Nb3Ti in Fm-3m / PET-OMAD-S (machine-learned potential) / min. optical phonon freq. at Γ (imag. as negative): 122.2 cm^-1 / mean linear expansion coefficient α at 300 K: 8.838 ppm/°C / Grüneisen coefficient at a temperature of 300 K: 1.518 / constant-pressure heat capacity at 300 K: 97.12 J/(mol K) / S(298.15 K): 150.32 J/(mol K)
Ni3Co in R-3m / PBEsol+DMFT / electronic specific heat coefficient C_el/T: 65.52 mJ/(mol K²)
amorphous Fe85B10C5 / DFT-r2SCAN (remark: a learned potential made the glass; some cells are partly ordered) / vibrational contribution to the entropy at 300 K: 3.18 k_B per atom / zero-point energy (ZPE): 45.2 meV/atom
CrB-type niobium monoboride / PBEsol+DMFT at 600 K with a fixed double counting, paramagnetic / band gap of the paramagnetic state from DMFT: 0.0 eV / DMFT mass enhancement 1/Z: 1.07 / electronic specific heat coefficient γ per formula unit from dynamical mean-field theory: 1.3 mJ/(mol K²) / largest equal-time local moment ⟨m_z²⟩^(1/2) from dynamical mean-field theory (DMFT): 1.68 μB / largest long-lived local moment of the paramagnet along a single axis from dynamical mean-field theory: 0.05 μB; vs lab value: band gap 0 eV (a metal, no gap), Sommerfeld coefficient 1.55 mJ/(mol K²)
SnVS4 in I-4 / PBEsol+DMFT / electronic specific heat coefficient C_el/T: 13.248 mJ/(mol K²)
Ba8IrPt2 in C2/m / DFT-r2SCAN / formation energy relative to the convex hull: 54 meV/atom / atomization energy per atom: 3.60 eV per atom / density of states at the Fermi energy: 0.66 per eV per atom / Sommerfeld parameter γ from the bare DOS at E_F: 17.1 mJ/(mol K²) / crystal density: 5.39 g/cm3 / E_form (SOC): -0.398 eV per atom
Al2Pd in Fm-3m / PET-OMAD-S (machine-learned potential) / min. optical phonon freq. at Γ (imag. as negative): 244.7 cm^-1 / mean linear expansion coefficient α at 300 K: 6.302 ppm/°C / Grüneisen coefficient at a temperature of 300 K: 1.040 / constant-pressure heat capacity at 300 K: 68.55 J/(mol K) / S(298.15 K): 83.13 J/(mol K)
Ni7Ge4 in Imm2 / r²SCAN, harmonic / r2SCAN ratio of the top to the bottom of the first phonon gap (1 if gapless): 1 / zero-point energy E_ZP from r2SCAN phonons: 32.6 meV/atom / r2SCAN vibrational entropy at 298 K: 365 J/(mol K)
IrMoTaTi in F-43m / DFT-r2SCAN / formation energy relative to the convex hull: 0.0 meV/atom / atomization energy per atom: 7.00 eV per atom / density of states at the Fermi energy: 0.25 per eV per atom / Sommerfeld parameter γ from the bare DOS at E_F: 2.36 mJ/(mol K²) / crystal density: 13.7 g/cm3 / E_form (SOC): -0.658 eV per atom
AgNiCo8 in P3m1 / PBEsol+DMFT / electronic specific heat coefficient C_el/T: 147.1 mJ/(mol K²)
InPt12Mg3 in P4/mmm / DFT-r2SCAN / formation energy relative to the convex hull: 2 meV/atom / atomization energy per atom: 5.31 eV per atom / density of states at the Fermi energy: 0.86 per eV per atom / Sommerfeld parameter γ from the bare DOS at E_F: 32.5 mJ/(mol K²) / crystal density: 17.03 g/cm3 / E_form (SOC): -0.544 eV per atom
CoGe4 in P3_121 / DFT-r2SCAN / formation energy relative to the convex hull: 141 meV/atom / atomization energy per atom: 3.95 eV per atom / density of states at the Fermi energy: 0.22 per eV per atom / Sommerfeld parameter γ from the bare DOS at E_F: 2.55 mJ/(mol K²) / crystal density: 7.19 g/cm3
WTiN in Imma / PBEsol+DMFT / electronic specific heat coefficient C_el/T: 3.786 mJ/(mol K²)
MnCu2Te2 in F-43m / DFT-r2SCAN / C_V at 50 K: 56.5 J/(mol K) / C_V at 100 K: 97.0 J/(mol K) / C_V at 200 K: 116.5 J/(mol K) / C_V at 298 K: 121.0 J/(mol K) / C_V at 600 K: 123.5 J/(mol K) / C_V at 1000 K: 124.5 J/(mol K)
W2ZnLi2O8 in P-1 / DFT-r2SCAN / C_V at 50 K: 34 J/(mol K) / C_V at 100 K: 92 J/(mol K) / C_V at 200 K: 187 J/(mol K) / C_V at 298 K: 239 J/(mol K) / C_V at 600 K: 296 J/(mol K) / C_V at 1000 K: 313 J/(mol K)
Zn2YCa2 in P4/mbm / DFT-r2SCAN / formation energy relative to the convex hull: 99 meV/atom / atomization energy per atom: 2.42 eV per atom / density of states at the Fermi energy: 0.77 per eV per atom / Sommerfeld parameter γ from the bare DOS at E_F: 9.10 mJ/(mol K²) / crystal density: 3.64 g/cm3